Computed values

[r2SCAN+U] Mo₄La₅O₁₆ (P1, no. 1): cell volume per atom = 13.3 A^3/atom
[r²SCAN] Be₂₂W (Fd3̄m, no. 227): cell volume per atom = 8.4 A^3/atom
[r²SCAN] Co₂Ge₃ (C2/c, no. 15): cell volume per atom = 14.7 A^3/atom
[r²SCAN] NiCaO₂ (P4/mmm, no. 123): cell volume per atom = 11.4 A^3/atom
[GGA-PBEsol] PdCu2Al3 (P4/mmm), +1.6% biaxial strain in the (001) plane: cell volume per atom = 13.5 A^3/atom
[r²SCAN] Fe2NiGa (I4/mmm): cell volume per atom = 11.9 A^3/atom; vs observed: Fe2NiGa (Fm-3m): volume 12.07 Å³/atom (diffraction)
[r²SCAN] Ga₃Ag₂ (Fdd2, no. 43): cell volume per atom = 18.0 A^3/atom
[r²SCAN] Zn₁₂AuCu₆ (R3̄, no. 148): cell volume per atom = 13.2 A^3/atom
[HSE06+D3] Bi₇PbO₈Cl₈ (I4mm, no. 107): cell volume per atom = 18.2 A^3/atom
[r²SCAN] PdNi₃Ca₂As₄ (P4̄m2, no. 115): cell volume per atom = 16.8 A^3/atom
[r²SCAN] Ir2TaGa (P4/mmm): cell volume per atom = 14.8 A^3/atom
[r2SCAN+U] CaCu2F6 (C2/m): cell volume per atom = 13.4 A^3/atom